DFT results

We ran r2SCAN+rVV10 on HfMn<sub>2</sub>Se<sub>6</sub> (C2/m, no. 12) (T/K = 300) and found that its a-axis phonon thermal conductivity κ<sub>ph</sub> is 2.5 W m⁻¹ K⁻¹, its phonon thermal conductivity along b is 12 W m⁻¹ K⁻¹ and its κ<sub>ph</sub> ∥ c is 4.1 W m⁻¹ K⁻¹.
We ran HSE06 hybrid DFT on CFe<sub>2</sub>SiZr (Cmcm, no. 63) and found that its theoretical energy gap is 0.00 eV.
When MnNbS<sub>4</sub> (C2/m, no. 12) is calculated with r2SCAN+rVV10, the interband contribution to ε<sub>2</sub> at 0.5 eV is 15, the interband contribution to ε<sub>2</sub> at 0.75 eV is 13, the interband contribution to ε<sub>2</sub> at 1 eV is 7.8, the interband contribution to ε<sub>2</sub> at 1.25 eV is 6.6, the interband contribution to ε<sub>2</sub> at 1.5 eV is 7.8 and the interband contribution to ε<sub>2</sub> at 2 eV is 13.
We ran PBEsol+DMFT on a sheet of Cl<sub>6</sub>MnRh (C2, no. 5) (1-layer) and found that its largest local d moment surviving at long times in the paramagnet is 4.109 Bohr magnetons and its max. d-shell μ<sub>inst</sub> is 4.196 Bohr magnetons.
We ran r2SCAN+rVV10 shifted to the HSE06 gap on As<sub>3</sub>ClO<sub>6</sub>Pb<sub>2</sub> (Pnma, no. 62) and found that its refractive index n (λ → ∞) is 2.07, its ion-clamped dielectric constant is 4.30, its refractive index at 589 nm is 2.13, its long-wavelength refractive-index anisotropy is 0.028, its birefringence at 589 nm is 0.028 and its Abbe number (ν<sub>d</sub>) is 26.
When Cl<sub>6</sub>Fr<sub>2</sub>KYb (Fm-3m, no. 225) is calculated with HSE06 hybrid DFT, the theoretical energy gap is 3.87 eV.
We ran r2SCAN+U on Ba<sub>3</sub>O<sub>8</sub>Ti<sub>2</sub>Y (P-1, no. 2) and found that its minimum Ti–O interatomic distance is 1.82 Å, its minimum Y–O interatomic distance is 2.18 Å and its minimum Ba–O interatomic distance is 2.71 Å.
When langasite-type Mn<sub>3</sub>O<sub>14</sub>P<sub>2</sub>Pb<sub>3</sub>Te is calculated with HSE06 hybrid DFT, the theoretical energy gap is 3.48 eV.
We ran r2SCAN+D3(BJ) on γ-TiCu (P4/nmm) (-1.5% biaxial strain in the (110) plane) and found that its volume per atom is 13.5 Å3/atom. Measurements on unstrained TiCu (P4/nmm) find a volume of 14.22 Å³/atom (diffraction).
We ran r2SCAN meta-GGA on ScHf3Si4 (Pm) and found that its shear modulus μ is 89 GPa and its elastic modulus is 221 GPa.
We ran HSE06 hybrid DFT on NaFe2Mo2O8(OH)·H2O (Cm) and found that its theoretical smallest direct band-gap energy E<sub>g</sub>,dir is 2.21 eV.
When Hf<sub>5</sub>N<sub>6</sub>Sc (C2/m, no. 12) is calculated with r2SCAN meta-GGA, the theoretical energy gap is 0.00 eV.
We ran DFT (PBEsol) on BaC2 (C2/c) and found that its theoretical energy gap is 2.03 eV.
When MgIn2Te2Se2 (C2) is calculated with r2SCAN with spin–orbit coupling, the n<sub>i</sub>(900 K) is 4.2e+15 per cm³.
When beta-calcium pentafluoroaluminate is calculated with r2SCAN meta-GGA, the square root of the a-axis mean-square displacement of Ca at 298 K is 0.085 Å, the root-mean-square displacement of calcium atoms along b at 298 K is 0.084 Å, the u<sub>rms</sub> of Ca along c at 298 K is 0.082 Å, the square root of the a-axis mean-square displacement of Al at 298 K is 0.077 Å, the root-mean-square displacement of aluminum atoms along b at 298 K is 0.079 Å and the u<sub>rms</sub> of Al along c at 298 K is 0.075 Å.
We ran RPBE on Cu<sub>2</sub>S<sub>4</sub>SnTl<sub>2</sub> (Ibam, no. 72) and found that its a is 5.404 Å, its cell length b is 12.005 Å and its cell length c is 14.111 Å. Experiment gives Cu2S4SnTl2 (Ibam) a = 5.379, b = 11.268, c = 13.413 Å (175 K, diffraction, on the paper's own axes).